Computed values

1. SnAu3Mg2La3 [#38]: DFT-r2SCAN La-5d N(E_F) per eV per La atom 0.87, La-4f N(E_F) per eV per La atom 0.097, Au-5d N(E_F) per eV per Au atom 0.048, Sn-5s N(E_F) per eV per Sn atom 0.019, Sn-5p N(E_F) per eV per Sn atom 0.28
2. Cu2Mg2(PO4)2(OH)2·5H2O [C2/c]: r2SCAN+rVV10 mean atomic volume 8.7 Å³ per atom; vs expt.: volume = 8.86 Å³/atom (diffraction)
3. monoclinic Ti2La2O7, interstitial Ti (Ti_i): DFT-HSE06 (+4/+3) thermodynamic transition level above the valence band edge 3.56 eV, (+4/+3) thermodynamic transition level below the conduction band edge 1.01 eV, (+3/+2) thermodynamic transition level above the valence band edge 4.13 eV, (+3/+2) thermodynamic transition level below the conduction band edge 0.43 eV
4. BaPuF6 [R-3m]: r2SCAN+U μ_Pu 3.51 Bohr magnetons
5. Co5MnAs [#123]: DFT-HSE06 magnetic moment per atom 1.87 μB/atom
6. Ba2LaFe2O7 [I4/mmm]: r2SCAN+U d ln μ/d ln V of the magnetic moment μ 0.06, K 131 GPa
7. Al2GaBN4 [#82]: MS1 mean atomic volume 9.4 Å³ per atom
8. YCo2ZnGe2 [P-3m1]: DFT-r2SCAN formation enthalpy -0.41 eV/atom
9. Rb3TaO8(110) slab [#121], outermost layer a half layer of Rb, subsurface O: DFT-r2SCAN E − E_VBM of occupied surface states 0.25 eV, direction-averaged surface stress (tensile positive) 0.2 N/m
10. SmNd2Rb3O6 [#12]: DFT-r2SCAN formation enthalpy -2.81 eV/atom
11. AmNa5O6 [#12]: DFT-r2SCAN atomization energy per atom 3.95 eV/atom, ρ_calc 4.98 g/cc, SOC-corrected formation energy -1.999 eV/atom
12. CsYTeSe [R3m]: r2SCAN+rVV10 DOS effective mass m_d* of the conduction band 1.4 m₀, conduction-band effective DOS at 300 K 4.3e+19 cm⁻³, energy separation between the two lowest conduction bands 1.46 eV, hole effective mass m_h* 0.76 m₀, m*_DOS,h 2.8 m₀, VB effective density of states at 300 K 1.2e+20 cm⁻³